| Formula | Space group | System | Method | Remark | Calculated band gap [eV] | lab value |
|---|---|---|---|---|---|---|
| Ga<sub>4</sub>Al<sub>4</sub>P<sub>7</sub>As | P3m1 | uniaxial [0001] strain of +1% | PBE+D3(BJ) | - | 1.12 | - |
| rock-salt BaS | - | - | optB88-vdW | - | 2.14 | band gap 4.0 eV |
| fluorite CdF<sub>2</sub> | Fm-3m | same cell size and shape as CaF<sub>2</sub> | LDA (VWN) | - | 2.72 | unstrained CdF2 (Fm-3m): band gap 7.8 eV (an indirect gap, at an unstated temperature) |
| LiF | Fm-3m | - | DFT-PBEsol | - | 9.04 | band gap 14.2 eV (bulk) |
| fcc Ti | - | pressure: 8 GPa | DFT-PBE | - | 0.00 | Ti (P63/mmc) at ambient pressure: band gap 0 eV (a metal, no gap) |
| beta-Mg3As2 | P-3m1 | - | GW (G₀W₀@PBE) | - | 1.30 | Mg3As2 (cubic, Ia-3): band gap 2.6 eV |
| ScInN<sub>2</sub> | P4/mmm | uniaxial [100] strain of -1% | mBJ | - | 1.54 | - |
| Sn<sub>3</sub>Se<sub>5</sub>S | - | 2D sheet, biaxial in-plane strain ε = +3% | HSE06@PBE | doubtful: the k-points may have missed a band edge, or a crossing of bands | 1.71 | - |